{"compound": "La₃Ge₃Cl₂", "space_group": "No. 12", "method": "r2SCAN + SOC", "remark": "The undoped crystal's own electrons and holes change the coefficient by 10 μV/K or more up to 10²¹ per cm³ at 300 K, up to 10²¹ at 600 K and up to 10²¹ at 900 K, and the second set's often at heavier doping and lower temperature too. Those values, of which some even have their sign reversed, hang on the overlap, and on giving electrons and holes the same relaxation time. r2SCAN can close a real gap. HSE06 gives these bands no gap", "electrical conductivity divided by relaxation time (undoped, third-best conducting axis, 300 K) [×10¹⁸ per Ω m s]": 8.0, "electrical conductivity divided by relaxation time (undoped, third-best conducting axis, 600 K) [×10¹⁸ per Ω m s]": 7.1, "electrical conductivity divided by relaxation time (undoped, third-best conducting axis, 900 K) [×10¹⁸ per Ω m s]": 6.6}
{"compound": "tetragonal lanthanum oxyfluoride", "space_group": "No. 129", "system": "hole carriers", "method": "HSE06 + SOC", "thermopower at 300 K for a doping level of 1e+18 cm⁻³ [uV/K]": 759, "thermopower at 300 K for a doping level of 1e+19 cm⁻³ [uV/K]": 560, "thermopower at 300 K for a doping level of 1e+20 cm⁻³ [uV/K]": 363, "thermopower at 300 K for a doping level of 1e+21 cm⁻³ [uV/K]": 175}
{"compound": "C₈H₂₀Br₂CoO₆", "space_group": "No. 2", "method": "r2SCAN+rVV10", "mean force-constant self-term for Co [N/m]": 155, "mean force-constant self-term for H [N/m]": 233, "mean force-constant self-term for C [N/m]": 816, "mean force-constant self-term for O [N/m]": 481, "mean force-constant self-term for Br [N/m]": 53}
{"compound": "TaRh2Al5", "space_group": "I4/mmm", "method": "HSE06 hybrid DFT", "computed bandgap energy [eV]": 0.0}
{"compound": "Cu3GaAl2Se6", "space_group": "C2", "system": "Fe on Cu's site, site 2a at 0 0 0, in the growth that favours it most", "method": "r2SCAN with HSE06 band edges", "ΔEf(q = +1) with the Fermi energy at the VBM [eV]": -0.31, "ΔEf(q = 0) with the Fermi energy at the VBM [eV]": 0.74, "ΔEf(q = -1) with the Fermi energy at the VBM [eV]": 3.39}
{"compound": "CdMg₂Cl₆", "space_group": "No. 12", "method": "r2SCAN+rVV10", "effective mass of electrons in the layer plane [m₀]": 0.52, "electron DOS effective mass [m₀]": 0.54, "300 K effective density of conduction-band states NC [per cm³]": 1e+19, "gap to the next-higher conduction band [eV]": 1.91, "hole effective mass [m₀]": 2.4, "in-plane hole mass [m₀]": 3.2}
{"compound": "SnV₄C₂Se", "space_group": "No. 187", "method": "r2SCAN meta-GGA", "remark": "metallic, and in good metals electrons carry most of the heat", "carrier thermal conductivity at 300 K according to the Wiedemann–Franz law [W m-1 K-1]": 15, "bulk/shear modulus ratio": 1.80, "speed of sound (longitudinal) [km/s]": 6.26, "transverse speed of sound [km/s]": 3.53, "Debye sound velocity vD [km/s]": 3.93, "Debye temperature [K]": 499, "minimum lattice thermal conductivity [W m-1 K-1]": 1.3}
{"compound": "SnGe₃O₈", "space_group": "No. 71", "system": "germanium antisite on the tin site", "method": "DD-RSH-CAM", "double donor level (+/2+) above Ev [eV]": 0.70, "double donor level (+/2+) below Ec [eV]": 3.96, "donor level (0/+) above Ev [eV]": 1.04, "donor level (0/+) below Ec [eV]": 3.62}
{"compound": "Y4ZrSb5", "space_group": "I4/m", "method": "r2SCAN+rVV10", "second-order elastic constant C11 [GPa]": 160, "second-order elastic constant C12 [GPa]": 37.9, "second-order elastic constant C13 [GPa]": 19.5, "second-order elastic constant C33 [GPa]": 177, "second-order elastic constant C44 [GPa]": 28.6, "second-order elastic constant C66 [GPa]": 47.0}
{"compound": "AlN (aluminum nitride)", "system": "complex formed by a germanium-on-aluminum substitution and the nitrogen self-interstitial", "method": "PBE0", "remark": "the host may rearrange around Ge_Al–N_i(-4); Ge_Al–N_i(-4) may not be converged", "pair binding energy ((Ge_Al-Nᵢ)′′′′ from Ge_Al′ + Nᵢ′′′, energy released on pairing) [eV]": 0.54}
{"compound": "LaYMn2Fe2P4", "space_group": "C222", "method": "DFT (PBEsol)", "remark": "without LO-TO splitting", "highest-frequency Γ mode without LO–TO splitting [cm^-1]": 438}
{"compound": "SnZrScC", "space_group": "No. 186", "system": "119Sn Mössbauer spectroscopy", "method": "r2SCAN meta-GGA", "Sn isomer shift relative to CaSnO₃ or SnO₂ [mm/s]": 2.16, "QS(Sn) [mm/s]": 2.89, "EFG Vzz (Sn) [×10²¹ V/m²]": -34.9, "EFG asymmetry parameter η at the Sn site": 0.00}
{"compound": "VTi₂CN₂", "space_group": "No. 44", "method": "HSE06 hybrid DFT", "density of states N(E) averaged over approximately EF ± 0.2 eV [states/eV per atom]": 0.307}
{"compound": "Mo₂WS₆", "space_group": "No. 187", "method": "r2SCAN and r2SCAN+rVV10", "remark": "signs depend on the cell's orientation", "linear electro-optic coefficient r22 [pm/V]": 0.09}
{"compound": "OsSc₄Cl₄", "space_group": "No. 15", "system": "n-type carriers", "method": "r2SCAN + SOC", "remark": "The undoped crystal's own electrons and holes change the coefficient by 10 μV/K or more up to 10¹⁹ per cm³ at 600 K and up to 10²⁰ at 900 K, and the second set's often at heavier doping and lower temperature too. Those values, of which some even have their sign reversed, hang on the gap, and on giving electrons and holes the same relaxation time. r2SCAN usually makes a gap too narrow. HSE06 gives these bands a gap of 1.30 eV; The electrons are so heavy that they may hop rather than move in bands, which the calculation assumes", "thermopower at 900 K for a doping level of 1e+18 cm⁻³ [uV/K]": 213, "thermopower at 900 K for a doping level of 1e+20 cm⁻³ [uV/K]": -368, "thermopower at 900 K for a doping level of 1e+21 cm⁻³ [uV/K]": -234}
{"compound": "Sc6C2NSe3", "space_group": "C2/m", "method": "r2SCAN meta-GGA", "enthalpy of formation [eV atom⁻¹]": -1.6}
{"compound": "ZnMgO₂", "space_group": "No. 166", "system": "neutral zinc monovacancy, Zn-rich chemical potentials", "method": "r2SCAN meta-GGA", "unrelaxed defect formation energy [eV]": 6.85, "change in total magnetization [Bohr magnetons]": 0.0}
{"compound": "Te substituting for Si at the C54-TiSi₂(311)/Si(111) interface", "system": "1.3×10¹⁴ atoms/cm²", "method": "r2SCAN meta-GGA", "remark": "an idealized interface; this method failed its lab check", "Schottky barrier height change for electrons relative to the clean interface [eV]": -0.14}
{"compound": "SnO₂ (tin dioxide)", "space_group": "No. 70", "method": "PET-OMAD-S (machine-learned potential)", "Voigt–Reuss–Hill shear modulus [GPa]": 44.68, "Young's modulus E in the Hill approximation [GPa]": 122.0, "highest Gamma-point phonon wavenumber of the calculated cell [cm^-1]": 719.3, "ν_VRH": 0.365, "polycrystalline longitudinal elastic wave velocity vl [km/s]": 5.888, "isotropic aggregate VS [km/s]": 2.711, "measured": "SnO2 (P42/mnm): shear modulus 98 GPa (polycrystal, ultrasonic), Young's modulus 236 GPa (298 K), Poisson's ratio 0.29 (298 K); SnO2 (cassiterite, P42/mnm): transverse speed of sound 3.4 km/s; SnO2 (rutile, P42/mnm): longitudinal speed of sound 7.062 km/s (298 K, Hill average from single-crystal constants, ultrasonic pulse)"}
{"compound": "Na(CH4ON2)Cl·H2O", "space_group": "C2", "method": "r2SCAN+rVV10", "elastic shear modulus [GPa]": 8.3, "elastic modulus [GPa]": 21.8, "lateral contraction ratio ν": 0.31, "D_calc [g/cm^3]": 1.63, "K [GPa]": 18.4, "universal anisotropy index A^U": 1.9}
{"compound": "CuRu2O6", "space_group": "P42/mnm", "method": "r2SCAN meta-GGA", "D_calc [g/cm^3]": 6.43}
{"compound": "As2SeS2", "space_group": "P21/c", "system": "As vacancy, site 4e at 0.29 0.67 0.98, in the growth that favours it most", "method": "r2SCAN+rVV10 with HSE06 band edges", "ΔEf(q = -3) with the Fermi energy at the VBM [eV]": 5.28}
{"compound": "elpasolite ScNaK₂F₆", "method": "HSE06 hybrid DFT", "computed minimum direct energy gap [eV]": 9.18, "computed fundamental gap including spin–orbit effects [eV]": 9.16}
{"compound": "NiTiGe", "space_group": "No. 160", "system": "(01-18) slab, spin-paired calculation", "method": "r2SCAN meta-GGA", "E_surf [J/m2]": 2.2}